First-principles data

compound & symmetry & system & theory & remark & result & lab value \\
\hline
ordered Cd0.75Zn0.25Se & No. 215 & - & r2SCAN & - & calculated widest gap near the Fermi level 1.166 eV; calculated gap between filled and empty levels 1.166 eV & - \\
ordered Mg0.25Hg0.75Se0.25Te0.75 & No. 160 & arsenic atom occupying a tellurium lattice site (As_Te) (next to 1 Hg and 3 Mg), 1/12 substitution & HSE06 & - & calculated widest gap near the Fermi level 0.222 eV; calculated gap between filled and empty levels 0.000 eV & - \\
HgZn3S2Se2 & P3m1 & - & r²SCAN+D3(BJ) & - & calculated widest gap near the Fermi level 0.622 eV; calculated gap between filled and empty levels 0.622 eV & - \\
ScBi3S6 & No. 148 & - & r2SCAN & - & calculated widest gap near the Fermi level 2.043 eV; calculated gap between filled and empty levels 2.043 eV & - \\
KSn2I5 & No. 69 & - & optB86b-vdW & doubtful: the cell's symmetry or starting geometry may have kept it from a lower structure & calculated widest gap near the Fermi level 1.440 eV; calculated gap between filled and empty levels 1.440 eV & - \\
Cd6HgS4Se3 & No. 160 & - & r²SCAN+rVV10 & - & calculated widest gap near the Fermi level 0.755 eV; calculated gap between filled and empty levels 0.755 eV & - \\
Ca6ZrSe8 & No. 225 & neutral selenium monovacancy (V_Se) (5-fold site), 30-atom simulation cell & HSE06 & doubtful: the moment doesn't fit the electron count, so bands are partly filled on this k-mesh & calculated widest gap near the Fermi level 1.681 eV; calculated gap between filled and empty levels 0.000 eV; net spin moment of the cell 1.5 μB; largest spin moment on one atom 0.215 μB & - \\
KNa2AsS4 & No. 121 & neutral arsenic monovacancy (V_As), 32-atom simulation cell & r2SCAN & - & calculated widest gap near the Fermi level 0.993 eV; calculated gap between filled and empty levels 0.000 eV & - \\
ordered PbSe0.5Te0.5 & No. 10 & antimony atom occupying a selenium lattice site (Sb_Se) (site 2 of 2), 1/6 substitution & HSE06 & doubtful: the cells may differ in a second way, such as a distortion that only some of them made, so their differences needn't come from the stated change & calculated widest gap near the Fermi level 0.788 eV & undoped PbSe0.5Te0.5 (alloy, Fm-3m): band gap = 0.3 eV (300 K, optical gap) \\
Ta2Sn3SSe9 & No. 1 & neutral selenium monovacancy (V_Se) (site 1 of 9), 30-atom simulation cell & HSE06+D3(BJ) & - & calculated widest gap near the Fermi level 0.266 eV; calculated gap between filled and empty levels 0.266 eV & - \\
Li2CoGeS4 & Pc & - & optPBE-vdW & - & calculated widest gap near the Fermi level 0.646 eV; calculated gap between filled and empty levels 0.646 eV & - \\
cubic indium digermanate & - & rhodium atom occupying an indium lattice site (Rh_In), 1/8 substitution & HISS & - & calculated widest gap near the Fermi level 3.566 eV; calculated gap between filled and empty levels 3.566 eV; net spin moment of the cell 2 μB; largest spin moment on one atom 1.424 μB & undoped In2Ge2O7 (C2/m): band gap = 4.43 eV \\
Ba3In2O6 & No. 139 & - & HSE12s & - & calculated widest gap near the Fermi level 2.321 eV; calculated gap between filled and empty levels 2.321 eV & band gap = 2.8 eV (tetragonal, powder) \\
1T-TiS2 & P-3m1 & Br substituting for S, 5.56% Br & HLE16 & - & calculated widest gap near the Fermi level 0.403 eV; calculated gap between filled and empty levels 0.000 eV & undoped TiS2 (P-3m1): band gap = 0.2 eV (approximate, degenerate semiconductor) \\
MgNiO3 & No. 148 & - & r2SCAN & - & calculated widest gap near the Fermi level 1.637 eV; calculated gap between filled and empty levels 1.637 eV & - \\